tetragonal DyFe2Si2 (#139), (105) slab by r²SCAN → surface energy 1.88 J/m2
tetragonal Sr4Ga2O6Te (#139) by the study of doping limits (r2SCAN+rVV10, against HSE06's band edges) → p-type doping limit above the valence-band top -0.58 eV
triclinic Mn5Nb(PO4)6 (#1) by r2SCAN+U → electron density of states mass 3.9 m_e, effective density of conduction states at 300 K 1.9e+20 per cm³, distance to the next conduction band of its spin 0.39 eV, distance to the conduction bottom of the other spin 0.06 eV, hole mass 3.4 m_e, hole density of states mass 2.2 m_e
tetragonal NaGdO2 (#141) by r²SCAN → volume 14.2 Å³/atom; vs experiment: volume = 14.28 Å³/atom (diffraction)
tetragonal FrAuPo2 (#127) by r2SCAN+rVV10 → energy above hull 49 meV/atom, density 8.44 g/cm³, formation energy with spin-orbit coupling -0.396 eV/atom
monoclinic NbVO4 (#12), at a temperature of 600 K by r2SCAN+U → lattice thermal conductivity within one 100 nm grain (a) 3.9 W/(m K), lattice thermal conductivity within one 100 nm grain (b) 6.8 W/(m K), lattice thermal conductivity within one 100 nm grain (c) 4.0 W/(m K)
rhombohedral SrCoF6 (#166) by r²SCAN → volume 12.6 Å³/atom
amorphous In62Al16Ga15Sn7 oxide by r2SCAN+rVV10 (remark: a learned potential made the glass) → density 6.15 g/cm³
orthorhombic TaRhB2 (#62) by r²SCAN → reflectance (450 nm) 51 %, reflectance (550 nm) 57 %, reflectance (633 nm) 59 %, reflectance (650 nm) 58 %
tetragonal AuCu2Zn (#119) by PBEsol (remark: doubtful: differences from other cells or methods may come from unequal k-meshes, smearings or other settings) → lowest optical phonon at the zone centre (negative if imaginary) 96.93 cm⁻¹
orthorhombic LiAu4 (#71) by HSE06 → density of states within about 0.2 eV of the Fermi level 0.247 states/eV per atom
monoclinic Pd2V2O7 (#15) by r²SCAN → volume 15.9 Å³/atom
orthorhombic Ti3MoRu (#63) by r²SCAN → nearest neighbours (Ti–Mo) 2.61 Å, nearest neighbours (Ti–Ru) 2.63 Å
orthorhombic Ca2ScGaS5 (#36) by r²SCAN → bulk over shear modulus 1.77, longitudinal sound speed 5.55 km/s, transverse sound speed 3.16 km/s, mean sound speed 3.51 km/s, Debye temperature 378 K, minimum lattice thermal conductivity 0.86 W/(m K)
HfSnSi2O7 (C2) by r²SCAN → mean Bader charge (Hf) 2.78 e, mean Bader charge (Sn) 1.53 e, mean Bader charge (Si) 3.33 e, mean Bader charge (O) -1.57 e
C10H4N2S4 (P21/c) by r2SCAN+rVV10 → energy above hull 367 meV/atom, cohesive energy 5.16 eV/atom, density 1.73 g/cm³
cubic ordered AlSb0.125As0.875 (#216), V_Sb defect, under the most favorable growth conditions for the defect by r2SCAN with HSE06 band edges (remark: further charges may be stable) → formation energy with Fermi level at valence band top (charge -3) 7.95 eV
triclinic EuBO3 (#2) by PBEsol+U → highest polar longitudinal frequency 1441 cm-1
Ti3SnO (Pm-3m) by r²SCAN → field gradient Vzz (Ti) -2.79 ×10²¹ V/m², field gradient's asymmetry (Ti) 0.00, quadrupole coupling size (Ti) 16.7 MHz, highest NQR line (Ti) 3.57 MHz, field gradient Vzz (Sn) 0.00 ×10²¹ V/m², field gradient Vzz (O) 0.00 ×10²¹ V/m²
trigonal MgPd3Ni2 (#164) by HSEsol → net magnetic moment 0.45 μB/atom
triclinic (NH4)2Nd2(CO3)(C2O4)3·2H2O (#2) by r2SCAN+rVV10 → mean Bader basin volume (N) 15.0 Å³, mean Bader basin volume (H) 2.3 Å³, mean Bader basin volume (Nd) 15.6 Å³, mean Bader basin volume (C) 4.7 Å³, mean Bader basin volume (O) 15.8 Å³
cubic RbMgF3 by r²SCAN → electronic permittivity 2.14, ionic permittivity 3.63, refractive index 1.46, birefringence 0.000, reflectance below the gap 0.036, electronic polarisability 4.41 Å³ per formula unit
K2Pd3Se4 (Fddd), at 300 K by r2SCAN+rVV10 → cubic forces at classical thermal displacements percent of harmonic 23, four phonon percent of heat carrying phonons scattering 15, tunnelling percent of conductivity 11
tetragonal YNiZnSi2 (#119) by r²SCAN → wavelength (dip in reflectance) 550 nm, reflectance (dip in reflectance) 43 %